Q: What does rev-vdW-DF2 give for CaInAl (P-62m, hexagonal)?
A: The calculated band gap is 0.0 eV.

Q: What does HSE06 hybrid DFT give for WMo2O8 (P-3m1, trigonal)?
A: The calculated band gap is 0.0 eV.

Task: estimate the HSE06 hybrid DFT result for heazlewoodite (nickel subsulphide).
Answer: calculated band gap 0.0 eV
In the lab, it shows a band gap of 0 eV (a metal, no gap).

Task: estimate the r2SCAN meta-GGA result for Sr6Pd3Pt (P21/m).
Answer: calculated band gap 0.0 eV

Task: estimate the HSE06 hybrid DFT result for C8H5NO6 (C2/c).
Answer: calculated band gap 4.5 eV

Task: estimate the AM05 result for Sc2HfC2 (Immm, orthorhombic).
Answer: calculated band gap 0.0 eV

Q: What does HISS+SOC give for NaLuRuH6 (F-43m, cubic) (+2.25% shear, axes [110] and [001])?
A: The calculated band gap is 4.7 eV.

Task: estimate the HSE06 hybrid DFT result for Zn2AsN3 (Cmc2_1, orthorhombic).
Answer: calculated band gap 3.0 eV

Q: What does N12-SX give for Rb2AgCoCl6 (P-3m1)?
A: The calculated band gap is 2.7 eV.

Q: What does r2SCAN meta-GGA give for Mn6RhPt (P4/mmm, tetragonal)?
A: The calculated band gap is 0.0 eV.

Q: What does r2SCAN meta-GGA give for Ca2MgZn3Si4 (P-4m2)?
A: The calculated band gap is 0.0 eV.

Q: What does HSE06 hybrid DFT give for CoNbVO6 (P1, triclinic)?
A: The calculated band gap is 3.3 eV.

Q: What does r2SCAN meta-GGA give for Ca2RuSn3 (P6_3/mmc, hexagonal)?
A: The calculated band gap is 0.0 eV.

Q: What does HSE06 hybrid DFT give for C3H4KN3OS3 (P-1, triclinic)?
A: The calculated band gap is 3.1 eV.

Q: What does HSE06 hybrid DFT give for Ba3ZrTi2O9 (Amm2, orthorhombic) (under biaxial strain of +1% in the (001) plane, other dimensions fixed)?
A: The calculated band gap is 3.6 eV.

Task: estimate the HSE06 hybrid DFT result for the (101) Rb2Hg2SnI4 surface (I4/mmm, tetragonal) (slab thickness = 18.8 Å).
Answer: calculated band gap 0.7 eV

Task: estimate the r2SCAN meta-GGA result for palmierite-type Ba3Nb2O8 (R-3m).
Answer: calculated band gap 5.3 eV

Task: estimate the HSE06 hybrid DFT result for LuMoO4Cl (P-1, triclinic).
Answer: calculated band gap 4.3 eV

Q: What does HSE06 hybrid DFT give for the (100) ordered RbCl0.8I0.2 surface (C2/m, monoclinic) (slab thickness = 13.7 Å)?
A: The calculated band gap is 4.2 eV.

Task: estimate the r2SCAN meta-GGA result for GaB2As3 (I-4m2).
Answer: calculated band gap 0.8 eV

Task: estimate the r2SCAN meta-GGA result for PtNi (R-3m, rhombohedral).
Answer: calculated band gap 0.0 eV
In experiments on Pt0.5Ni0.5 (alloy, disordered fcc, Fm-3m), the band gap is 0 eV (a metal, no gap).

Task: estimate the G0W0 from r²SCAN result for orthorhombic cadmium orthostannate (at the r²SCAN equilibrium geometry).
Answer: calculated band gap 2.2 eV

Q: What does HSE06 hybrid DFT give for BaCl2·H2O (Pnma)?
A: The calculated band gap is 6.6 eV.

Q: What does r²SCAN+rVV10 give for MnPo (P4/nmm)?
A: The calculated band gap is 1.1 eV.

Q: What does r2SCAN meta-GGA give for Rb2CuTaSe4 (Fddd, orthorhombic)?
A: The calculated band gap is 2.2 eV.

Task: estimate the DD-RSH-CAM result for ZnSiN2 (R-3m).
Answer: calculated band gap 4.3 eV

Q: What does HSE06 hybrid DFT give for Cu3NiCl8 (C2/m, monoclinic)?
A: The calculated band gap is 2.2 eV.

Task: estimate the r²SCAN+rVV10 result for Zr2P4O11F6 (C2/m, monoclinic).
Answer: calculated band gap 4.9 eV

Task: estimate the r2SCAN meta-GGA result for Sr2HgSn (P4/mmm, tetragonal) (P4/mmm configuration, 67% heteroatomic pairs).
Answer: calculated band gap 0.0 eV

Q: What does HSE06 hybrid DFT give for Cd4Te2SeS (I-42m)?
A: The calculated band gap is 1.4 eV.

Task: estimate the rev-vdW-DF2 result for TiZrSnS6 (R-3, rhombohedral) (R-3 configuration, 0% heteroatomic pairs).
Answer: calculated band gap 0.3 eV

Q: What does HSE06 hybrid DFT give for Al3NP2 (Imm2, orthorhombic) (at 20 GPa)?
A: The calculated band gap is 0.5 eV.